DFT results

formula, symmetry, system, theory, remark, result, measured
Li2MgSiSe4, #31, -, r2SCAN meta-GGA, -, avg. Bader charge (Li) 0.88 e; avg. Bader charge (Mg) 1.65 e; avg. Bader charge (Si) 2.29 e; avg. Bader charge (Se) -1.43 e, -
Y2MnRu2, #71, -, r2SCAN meta-GGA, "metallic, and in good metals electrons carry most of the heat", Pugh's ductility index (B/G) 2.97; longitudinal speed of sound 4.62 km/s; shear sound velocity 2.22 km/s; average elastic wave velocity vm 2.50 km/s; Debye temperature θD 274 K; amorphous limit of the lattice thermal conductivity 0.68 W/m·K, -
NaBaNiH3, #194, -, r2SCAN meta-GGA, -, electric field gradient Vzz at H 0.91 ×10²¹ V/m²; electric field gradient asymmetry η at the hydrogen nucleus 0.08; abs(CQ) for H 0.063 MHz; highest pure quadrupole resonance frequency of hydrogen 0.049 MHz, -
AgCu(SO4)2, #148, -, r2SCAN+U, -, average spin moment ms per Cu site including the moments it induces 2 Bohr magnetons, -
Ta4AuZnC2, #187, -, r2SCAN meta-GGA, -, interband ε2 at 0.5 eV 40; interband ε2 at 0.75 eV 40; interband ε2 at 1 eV 41; interband ε2 at 1.25 eV 37; interband ε2 at 1.5 eV 24; interband ε2 at 2 eV 19, -
ordered Ga0.75Al0.25P0.25As0.75, #38, "+1.5% biaxial strain in (001), no Poisson relaxation", DFT (PBEsol), -, lowest zone-center optical phonon frequency (negative if imaginary) 61.89 cm-1, -
Ca2Ni3O8(110) slab, #12, 5.0 Å slab, DFT (PBEsol), -, surface ionization energy 4.98 eV, -
NiRu2Ga3, #65, 99Ru nuclear gamma resonance (NGR) spectrum, r2SCAN meta-GGA, -, ruthenium isomer shift referenced to metallic ruthenium -0.61 mm/s; electric quadrupole interaction parameter eQV_zz for ruthenium 0.01 mm/s; electric field gradient Vzz at Ru 0.148 ×10²¹ V/m²; electric field gradient asymmetry η at the ruthenium nucleus 0.94, -
CuCrO2 (cuprous chromite), #12, -, r2SCAN+U, -, shear elastic modulus 61.2 GPa; Young's modulus of elasticity 164 GPa; Poisson's ratio σ 0.34; calculated density 5.62 g/cc; bulk modulus under hydrostatic loading 160 GPa; universal elastic anisotropy (AU) 2.1, "CuCrO2 (3-layer polytype, R-3m): bulk modulus 156 GPa (powder, synchrotron XRD in diamond anvil cell)"
CsNa5Te3, #136, -, HSEsol, -, calculated VBM–CBM gap 2.30 eV, -
ordered LaMg0.5Zn1.5Pt, #8, -, r2SCAN meta-GGA, -, electric field gradient Vzz at Mg 0.91 ×10²¹ V/m²; electric field gradient asymmetry η at the magnesium nucleus 0.94; abs(CQ) for Mg 4.40 MHz; highest pure quadrupole resonance frequency of magnesium 1.18 MHz, -
Sr2YNbO6 (strontium yttrium niobate), #201, -, r2SCAN meta-GGA, -, enthalpy of formation -3.36 eV per atom, -
In2Te(001) slab, #12, 12.6 Å slab, HSE06 hybrid DFT, -, density of electronic states g(E) within roughly 0.2 eV on either side of the Fermi level 0.176 states/eV per atom, -
lithiowodginite (LiTa3O8), -, -, HSE06+BSE, -, binding energy Eb of the lowest-energy direct exciton 0.519 eV; n at 589 nm including e–h interaction 2.319, -
Ti3Zn6SiGe2, #12, -, PET-MAD-S 1.6 (machine-learned potential), -, enthalpy of formation -0.34 eV per atom, -
Ga2(SO4)(TeO3)(OH)2, #11, -, r2SCAN+rVV10, -, monolayer E_vac − E_VBM 7.91 eV; monolayer EA 4.40 eV; layer thickness between outermost atomic planes 8.28 Å; center-to-center distance between adjacent layers in the bulk 6.92 Å; minimum interlayer atom–atom distance 2.59 Å, -
CaB2O4 (calcium metaborate), #14, -, DD-r2SCANH, -, "smallest vertical gap relative to the band gap Eg, both from DD-r2SCANH 0.00 eV", -
Y2Mg3Co2, #65, -, r2SCAN meta-GGA, -, C11 89.1 GPa; C12 29.4 GPa; C13 40.5 GPa; C22 83.0 GPa; C23 36.3 GPa; C33 77.5 GPa, -
bcc Cs(110) on a zircon-type GdVO4(110) substrate, -, -, r2SCAN+rVV10 with HSE06 band edges, this method failed a lab check: a barrier's change between two metals on one substrate; 4f levels left out, barrier height ΦBn 0.37 eV; barrier height ΦBp 4.09 eV, -
InGa4AlSb6, P3m1, -3% uniaxial strain along [11-20], r2SCAN meta-GGA, -, ⟨ε⊥⟩ 0.721 %, -
amorphous Y93Hf7 oxide, -, -, r2SCAN+rVV10, a learned potential made the glass, isochoric specific heat capacity from harmonic phonons at 100 K 0.181 J/g·K; isochoric specific heat capacity from harmonic phonons at 150 K 0.277 J/g·K; isochoric specific heat capacity from harmonic phonons at 200 K 0.346 J/g·K; isochoric specific heat capacity from harmonic phonons at 250 K 0.394 J/g·K; isochoric specific heat capacity from harmonic phonons at 300 K 0.426 J/g·K; isochoric specific heat capacity from harmonic phonons at 400 K 0.465 J/g·K, -
Mg2Ni2RhO6, C2/m, -, r2SCAN+U, -, magnetic moment 0.27 μB per atom, -
NaZnHf2F11, #12, -, HSE06 hybrid DFT, -, calculated VBM–CBM gap 8.91 eV, -
Sc2AuIn, #123, -, r2SCAN meta-GGA, -, shear elastic modulus 38 GPa; Young's modulus of elasticity 99 GPa, -
Pb3(BO3)2, #2, -, r2SCAN+rVV10, -, magnetic moment 0.00 μB per atom, -
ordered CoTe1.5Se0.5, #12, -, r2SCAN+rVV10, -, occupation n_4p per Se atom 4.4; band center ε_4p − EF of occupied Se states -3.48 eV, -
K2TlBr3, #71, -, DFT (PBEsol), doubtful, hole effective mass mh* harmonically averaged over directions 0.839 m_e, -
Sr3Bi2Se6, #166, temperature: 300 K, r2SCAN+rVV10, -, median mean free path of heat carriers 12 nm; median speed of heat-carrying phonons 1.5 km/s; median heat-carrier lifetime 8.1 ps, -
EuCuO2, R-3m, -, r2SCAN meta-GGA, -, shear elastic modulus 27.4 GPa; Young's modulus of elasticity 75.8 GPa; Poisson's ratio σ 0.38; calculated density 6.28 g/cc; bulk modulus under hydrostatic loading 104 GPa; universal elastic anisotropy (AU) 3.9, -
K2Pb2O3, #199, -, r2SCAN meta-GGA, -, dimensionless Fröhlich coupling strength for electrons 1.38; binding energy of the electron polaron 69 meV; electron effective mass including polaronic renormalisation 0.62 m_e; Fröhlich electron-phonon coupling parameter for holes 1.08; binding energy E_pol of a hole polaron 54 meV; hole polaron effective mass 0.39 m_e, -
CoCr2Se4, #12, temperature: 300 K, r2SCAN meta-GGA, -, median mean free path of heat carriers 19 nm; median speed of heat-carrying phonons 2.5 km/s; median heat-carrier lifetime 7.1 ps, -
YAgSnTe3, Cmcm, -, r2SCAN+rVV10, -, electron effective mass me* along the b direction 0.29 m_e; a-axis electron effective mass 0.35 m_e; electron mass parallel to the c-axis 0.38 m_e, -